crystal	space group	method	result	expt.
CoAlSi	F-43m	MACE-MPA-0 (machine-learned potential)	compression modulus 135 GPa	-
K2TlBiI6	R3	r2SCAN+rVV10	occupied Bi 6s band center relative to the valence band maximum -10.57 eV; 6p orbital population per Bi atom (occupied states) 2.3; 5p orbital population per I atom (occupied states) 5.4; occupied I 5p band center relative to the valence band maximum -1.61 eV	-
orthorhombic zirconium trisulphide	Cmcm, no. 63	r2SCAN+rVV10	E above hull 7 meV atom⁻¹; cohesive energy 5.23 eV atom⁻¹; density ρ 3.65 g/cc	ZrS3 (monoclinic, P21/m): density = 3.66 g/cm³ (298 K)
cubic VTlAgF6	F-43m, no. 216	DFT-r2SCAN	cell volume per atom 17.1 Å³/atom	-
monoclinic TaCuBi2O6	P21/c, no. 14	DFT-r2SCAN	valence-band separation Ev1 − Ev2 0.00 eV	-
monoclinic Rh2Ni6W	C2/m, no. 12	DFT-r2SCAN	orbital-resolved DOS at EF for W 5d (eV⁻¹ per W atom) 0.54; orbital-resolved DOS at EF for Ni 3d (eV⁻¹ per Ni atom) 0.95; orbital-resolved DOS at EF for Rh 4d (eV⁻¹ per Rh atom) 0.65	-
rhombohedral calcium titanium trioxide	R-3, no. 148	DFT-HSE06	calculated band-gap energy 5.44 eV	CaTiO3 (orthorhombic perovskite, Pnma): band gap = 3.5 eV
rhombohedral In7P2As2Sb3	R3m, no. 160	DFT-r2SCAN	a-axis length 4.415 angstrom; cell parameter along the c axis 75.86 angstrom; density ρ 5.372 g/cc; ⟨dNN⟩ 2.657 angstrom	-